DFT results

AgIn5 (space group P4/mmm)
functional: r2SCAN
resistivity × MFP, worst axis: 8.73 ×10⁻¹⁶ Ω m²

La₃CoRu (space group P2₁/m)
functional: r2SCAN
shortest Co–Co distance: 2.34 Å
La–Co nearest-neighbor distance: 2.40 Å
La–Ru nearest-neighbor distance: 2.49 Å

ScCoGa5 (space group P4/mmm), (102) surface, no spin
functional: r2SCAN
vacuum work function: 4.36 eV

half-Heusler ZrCoSb
functional: revPBE+D3
shear modulus (isotropic average): 89.9 GPa
Young's modulus of a randomly oriented polycrystal: 225 GPa
ν_iso: 0.253
elastic stiffness constant C11: 304 GPa
elastic stiffness constant C12: 76.7 GPa
elastic stiffness constant C13: 76.7 GPa
experiment: Young's modulus 207 GPa (sound velocities)

Zr(PO4)F (space group C2/c), interstitial Zr, in the growth that favours it most
functional: r²SCAN with HSE06 band edges
remark: further charges may be stable
ΔE_f(q = +4) with the Fermi energy at the VBM: -9.38 eV
ΔE_f(q = +3) with the Fermi energy at the VBM: -6.28 eV
ΔE_f(q = +2) with the Fermi energy at the VBM: -2.82 eV
ΔE_f(q = +1) with the Fermi energy at the VBM: 1.90 eV
ΔE_f(q = 0) with the Fermi energy at the VBM: 7.49 eV

ordered Ga₀.₂₅Al₀.₇₅P (space group P4̄3m), hole-type charge carriers
functional: r²SCAN + spin-orbit coupling
Seebeck coefficient S at room temperature and doping concentration 1e+18 cm⁻³: 579 μV/K
Seebeck coefficient S at room temperature and doping concentration 1e+19 cm⁻³: 383 μV/K
Seebeck coefficient S at room temperature and doping concentration 1e+20 cm⁻³: 198 μV/K
Seebeck coefficient S at room temperature and doping concentration 1e+21 cm⁻³: 60 μV/K

Hf3Co4Ge2Si2 (space group Immm)
functional: PBEsol+DMFT at 600 K with a fixed double counting
magnetic-ion contribution to the states at the poorer edge of the DMFT gap (0 if there is no gap or a wide band sets it): 0.00 %
average long-lived magnetic moment of the Co atoms from DMFT: 0.19 Bohr magnetons

CaAg₂GeF₈ (space group P2/m)
functional: r2SCAN
number of 4d electrons per silver atom in filled states: 9.9
occupied Ag 4d band centre relative to the VBM: -0.97 eV
number of 4s electrons per germanium atom in filled states: 0.5
occupied Ge 4s band centre relative to the VBM: -9.65 eV
number of 4p electrons per germanium atom in filled states: 0.7
occupied Ge 4p band centre relative to the VBM: -6.94 eV

Sc₈GeP₃Se₄ (space group R3̄m)
functional: r2SCAN
formation enthalpy: -1.75 eV/atom

EuCd (space group Pnma)
functional: PBEsol
magnetic moment: 3.67 μB/atom

Ge
functional: PBEsol
density of states within about 0.4 eV of the Fermi energy: 0.041 states/eV per atom

α-quartz SiO₂, pair made of Al incorporated on the Si sublattice and Ga incorporated on the Si sublattice
functional: PBE0
(0/−) defect level above the top of the valence band: 1.58 eV
(−/2−) defect level above the top of the valence band: 3.79 eV

Cs₃Tb₃PuS₈ (space group R3̄m)
functional: r²SCAN+rVV10
effective valence band density of states (300 K): 8.1e+19 cm^-3
splitting between the top valence band and the next same-spin band: 0.00 eV
energy offset to the valence-band maximum of the other spin channel: 0.42 eV

Cs₆Fe₂O₅ (space group Cm)
functional: r²SCAN+U+rVV10
bulk modulus K: 33 GPa

FrRb₄Br₅ (space group Immm)
functional: r²SCAN + spin-orbit coupling
spin splitting ΔE_VB: 0.00 meV
spin-splitting coefficient α_VB: 0.00 eV Å
conduction-electron spin splitting: 0.00 meV
spin-splitting parameter α of the conduction band: 0.00 eV Å

ScFe₂BP (space group I4mm)
functional: r2SCAN
volume scaling exponent of the magnetic moment: 1.19
bulk modulus B: 156 GPa

ordered Sn₀.₂Ge₀.₈S (space group C2/m)
functional: SevenNet-l3i5 (machine-learned potential)
softest optical mode frequency at q = 0 (negative if unstable): -100.9 cm-1

titanium carbide deposited on 4H-SiC(0001̄)
functional: r2SCAN
specific interfacial energy: 1.30 J/m2

ScCoIr₂Ga₄ (space group R3̄m)
functional: r2SCAN
number of 3d electrons per scandium atom in filled states: 1.9
band center ε_3d − E_F of occupied Sc states: -2.23 eV
number of 3d electrons per cobalt atom in filled states: 7.9
band center ε_3d − E_F of occupied Co states: -2.19 eV
number of 5d electrons per iridium atom in filled states: 8.1
band center ε_5d − E_F of occupied Ir states: -3.10 eV

wurtzite MgTe
functional: r²SCAN+rVV10
root-mean-square displacement of Mg along one axis at 0 K: 0.064 Å
root-mean-square displacement of Te along one axis at 0 K: 0.045 Å

Imma Ca3GeO(121) on Pm-3m SrTiO3(110)
functional: r²SCAN+rVV10
ideal work of separation (W_sep): 1.09 J/m2
closest atomic contact across the interface: 2.30 Å

Pt₉AuSn₂ (space group P4/mmm)
functional: r2SCAN
electronic DOS at the Fermi energy: 0.81 per eV per atom

La₂Mo₂O₇ (space group I4₁/a)
functional: r²SCAN+U
Curie temperature: 181 K
T_MFA: 273 K
Weiss temperature θ_W: 273 K
magnon bandwidth: 99 meV
spin wave stiffness parameter D_sw: 168 meV Å²
exchange stiffness: 1.8 pJ/m

La₂ZnGe₃ (space group Pmm2)
functional: r2SCAN
electronic DOS at the Fermi energy: 0.31 per eV per atom